Hf3PtN (space group Cmcm)
functional: r2SCAN
colour CIELAB (L*): 76
colour CIELAB (a*): 0.00
colour CIELAB (b*): 4
colour CIELAB (C*): 4

cubic cerium(III) oxide
functional: HSE06
calculated least direct gap: 2.40 eV
observed: Ce2O3 (P-3m1): band gap = 2.4 eV (optical measurement)